DFT results

MoTi2Si6 (C222)
functional: LDA
volume: 13.3 Å³/atom

BaRh6Ga12 (R-3m)
functional: r2SCAN
volume: 17.0 Å³/atom

TaSnMgS6 (P312)
functional: r2SCAN
volume: 22.1 Å³/atom

SrPdSb2 (Cmcm)
functional: r²SCAN+rVV10
volume: 26.6 Å³/atom

Ca3SSe2 (P-3m1), P = 2 GPa
functional: optPBE-vdW
volume: 24.6 Å³/atom

C7H6CoN4 (C2/c)
functional: r²SCAN+rVV10
volume: 11.5 Å³/atom
experimental value: volume 12.00 Å³/atom (298 K, diffraction)

InAl2N3 (I-4m2), +3% uniaxial strain along [110]
functional: PET-MAD-S 1.6 (machine-learned potential)
volume: 12.1 Å³/atom

PtK2O2 (Cmc2_1)
functional: r2SCAN
volume: 16.8 Å³/atom